Computed values

According to PBEsol+U, rhombohedral ZrNb3(PO4)6 (space group R3) (remark: has imaginary modes; without LO-TO splitting) has an ω_max(Γ) of 1228 cm-1.
According to PET-OMAD-S+D3(BJ) (machine-learned potential), In2Al5Sb4As3 (space group R3m) (at 2 GPa) (remark: without LO-TO splitting) has an ω_max(Γ) of 376 cm-1.
At the GGA-PBEsol level, tetragonal ScIrZn2 (space group I4/mmm) (remark: without LO-TO splitting) shows an ω_max(Γ) of 292 cm-1.
At the SevenNet-0 (machine-learned potential) level, monoclinic Ba2La2Ag2SeS5 (space group Cm) (remark: without LO-TO splitting) shows an ω_max(Γ) of 269 cm-1.
At the r²SCAN level, 8H-SiC (space group P63mc) (remark: doubtful: a label or description may not fit the structure that was computed; without LO-TO splitting) shows an ω_max(Γ) of 965 cm-1. In experiments on SiC (3-layer polytype, F-43m), the highest zone-centre phonon is 795 cm⁻¹ (Raman).
At the r²SCAN+rVV10 level, tetragonal CuInGa4Se8 (space group P-42m) (remark: without LO-TO splitting) shows an ω_max(Γ) of 286 cm-1.
According to PET-OMat-S (machine-learned potential), rhombohedral Cs2InBiI6 (space group R-3) (remark: without LO-TO splitting) has an ω_max(Γ) of 107 cm-1.
According to SG4, cubic Ca8Cu (space group Fm-3m) (remark: without LO-TO splitting) has an ω_max(Γ) of 192 cm-1.
According to SevenNet-l3i5+D3(BJ) (machine-learned potential), triclinic C20H14N2O8 (space group P-1) (under an applied pressure of 4 GPa) (remark: without LO-TO splitting) has an ω_max(Γ) of 3253 cm-1.
According to rVV10, monoclinic Sn2PtS3Se3 (space group Cm) (remark: without LO-TO splitting) has an ω_max(Γ) of 301 cm-1.
According to HSE, orthorhombic Rb2Au2HfS4 (space group C222) (cell parameters taken from Rb2Ag2HfS4) (remark: without LO-TO splitting) has an ω_max(Γ) of 364 cm-1.
At the GGA-PBEsol level, trigonal CdHgSSe (space group P3m1) (remark: without LO-TO splitting) shows an ω_max(Γ) of 250 cm-1.
At the PET-MAD-S 1.6 (machine-learned potential) level, LaYCu2Ga2 (space group P-3m1) (remark: without LO-TO splitting) shows an ω_max(Γ) of 183 cm-1.
According to r²SCAN, orthorhombic Ta3NbNi2 (space group Fmm2) (remark: without LO-TO splitting) has an ω_max(Γ) of 340 cm-1.
At the r²SCAN level, tetragonal Hf2Hg (space group I4/mmm) (remark: without LO-TO splitting) shows an ω_max(Γ) of 160 cm-1.
According to EAM (force field), Co2Pt3Ni2 (space group I4mm) (remark: without LO-TO splitting) has an ω_max(Γ) of 285 cm-1.